Ti₂Ga₃N₅ (Imm2, No. 44), with the lattice vectors of Sc₂Ga₃N₅ | PBEsol | lowest zone-center optical phonon frequency (negative if imaginary): 111.5 cm^-1
Ca₂AgGa₅ (P2₁/m, No. 11), neutral point defect Cᵢ, 32-atom host supercell, chemical potentials taken from the elemental phases | r2SCAN | energy of formation: 2.51 eV
Fe3F8·2H2O (P-1) | r2SCAN+U | atomic volume: 10.9 Å³ per atom [experiment: Fe3H4O2F8 (C2/m): volume 11.03 Å³/atom (diffraction)]
tribarium silicate (I4/mcm, No. 140), (112) surface plane | r2SCAN | VBM depth below vacuum: 2.49 eV
Rb2Cu2USe4 (C2/m) | HSE06 | theoretical band-gap energy: 1.73 eV
MgZn₂MnS₄ (I4̄2m, No. 121) | r2SCAN | compression modulus: 69 GPa
Ni16Si7PoO32 (P-43m) | B3LYP | atomic volume: 9.9 Å³ per atom
AgTe₂F₁₁ (Ima2, No. 46) | r2SCAN | main component Vzz of the EFG tensor at Ag: 11.0 ×10²¹ V/m² | Ag-site field-gradient asymmetry parameter: 0.21
FeSbSe (P21/c) | r2SCAN | minimum atomic pair distance r_min: 2.319 angstrom
Na₂SrMnP₂O₈ (P3̄m1, No. 164), with the lattice vectors of Na₂BaMnP₂O₈ | HLE16 | total magnetic moment per atom: 0.36 μ_B/atom
CaAgP (P6̄2m, No. 189) | HSE06 with spin–orbit coupling | electron band mass: 0.07 m₀
InGa₅PBi₅ (P3m1, No. 156) | r2SCAN | density of states N(E) averaged over approximately EF ± 0.4 eV: 0.110 states/eV per atom
beta-SrHN | r2SCAN | cell parameter a: 7.534 angstrom | unit-cell parameter b: 3.946 angstrom | length of lattice vector c: 5.596 angstrom | ρ_calc: 4.098 g/cm3 | average nearest-neighbor distance: 1.529 angstrom
InGa2B2Sb5 (R3m) | PBEsol (remark: without LO-TO splitting) | highest phonon wavenumber at q = 0 (without LO–TO splitting): 533 cm^-1
tetragonal Ti₅Si₄ (101)/tetragonal Ba₂HfS₄ (001) junction, fit 2 | r2SCAN+rVV10 (remark: this method failed a lab check: work of separation) | work of separation (WoS): 1.14 J/m2
CaCuScSe3 (P21/m) | r2SCAN with spin–orbit coupling (remark: The undoped crystal's own electrons and holes change the coefficient by 10 μV/K or more up to 10¹⁸ per cm³ at 600 K and up to 10¹⁹ at 900 K, and the second set's often at heavier doping and lower temperature too. Those values, of which some even have their sign reversed, hang on the gap, and on giving electrons and holes the same relaxation time. r2SCAN usually makes a gap too narrow. HSE06 gives these bands a gap of 1.21 eV) | intrinsic conductivity normalised by the scattering time τ along the axis of highest σ at 300 K: 0.00011 ×10¹⁸ per Ω m s | intrinsic conductivity normalised by the scattering time τ along the axis of highest σ at 600 K: 0.070 ×10¹⁸ per Ω m s | intrinsic conductivity normalised by the scattering time τ along the axis of highest σ at 900 K: 0.71 ×10¹⁸ per Ω m s | undoped electrical conductivity over relaxation time along the second principal axis at 300 K: 4.5e-05 ×10¹⁸ per Ω m s | undoped electrical conductivity over relaxation time along the second principal axis at 600 K: 0.029 ×10¹⁸ per Ω m s | undoped electrical conductivity over relaxation time along the second principal axis at 900 K: 0.29 ×10¹⁸ per Ω m s
Pd₃Ga₇ (Im3̄m, No. 229), negative charge carriers (e⁻) | HSE06 with spin–orbit coupling | S (900 K, doping 1e+18 cm⁻³): 4 μV K⁻¹ | S (900 K, doping 1e+19 cm⁻³): 4 μV K⁻¹ | S (900 K, doping 1e+20 cm⁻³): 4 μV K⁻¹ | S (900 K, doping 1e+21 cm⁻³): 6 μV K⁻¹
IrSe₂F (R3m, No. 160), absolute temperature 300 K | r2SCAN+rVV10 | median vg of heat-carrying phonons along the κ_max direction: 2.3 km s⁻¹ | median lifetime of the phonons responsible for heat conduction along the easiest heat-flow direction: 20 ps
TlNbOBr₄ (C2, No. 5) | r2SCAN+rVV10 | rigidity modulus: 14.4 GPa | Young's modulus (Y): 35.2 GPa | Poisson's ratio: 0.23 | ρ_calc: 5.55 g/cm3 | K: 19.3 GPa | universal anisotropy index A^U: 0.76
Bi₄Te₃S₃ (R3m, No. 160) | r2SCAN+D4 | compression modulus: 30 GPa
Li₄Mg₂HgTl (P4̄m2, No. 115) | r2SCAN | ε2 at 3 eV excluding the intraband (Drude) term: 12 | ε2 at 5 eV excluding the intraband (Drude) term: 2.7
CaYMg₁₄ (P6̄m2, No. 187) | r2SCAN | average net Bader charge per Ca atom: 1.15 e
Y6CuBi2 (P-62m) | r2SCAN+rVV10 | Cu magnetic moment: 0.07 μB | Bi magnetic moment: -0.03 μB
Tb₅ThAs₆ (C2/m, No. 12) | r2SCAN+rVV10 | E_f: -1.82 eV atom⁻¹
zinc-blende SiGe, Sn_Ge–Fᵢ center, ordered alloy phase | r2SCAN (remark: Sn_Ge–F_i(0) may not be converged) | metastable (+/0) charge transition level above the VBM: 0.30 eV | metastable (0/-) charge transition level above the VBM: 0.03 eV
LiMgBrCl₂ (P2₁/m, No. 11) | r2SCAN+rVV10 | atomic volume: 21.8 Å³ per atom
Ca₂Cr(PO₄)₂·2H₂O (P1̄, No. 2) | r2SCAN+U | valence band edge splitting ΔEv between spin channels: 2.55 eV | fully spin-polarised energy range at the bottom of the conduction band: 0.85 eV
CsCrSe₂ (R3̄m, No. 166), (112̄0) surface plane, slab thickness = 9.6 Å | EV93 | maximum atom-resolved spin moment: 3.161 μB
beta-TaNO | r2SCAN+rVV10 | atomic volume: 10.6 Å³ per atom [experiment: volume 10.66 Å³/atom (diffraction)]
SnGe₄Te₅ (Immm, No. 71) | r2SCAN+rVV10 | Te 5s orbital occupancy per atom: 1.8 | EF-referenced center of mass of the occupied Te 5s partial DOS: -11.77 eV | Te 5p orbital occupancy per atom: 4.2 | EF-referenced center of mass of the occupied Te 5p partial DOS: -3.40 eV
Hf₃Sn₂S₈ (C2/m, No. 12) | r2SCAN | compression modulus: 29 GPa
Cu₂NiO₄ (C2/c, No. 15) | PET-OMat corrected by r2SCAN+U, by classical dynamics (remark: an upper limit) | log Cu tracer diffusivity (or upper bound) in the defect-free crystal at 600 K: -8.09 log₁₀ of cm²/s | log₁₀ of the MD-simulated 600 K Cu ionic conductivity σ (defect-free lattice, DFT-corrected machine-learning potential, may be an upper limit): -3.13 S/cm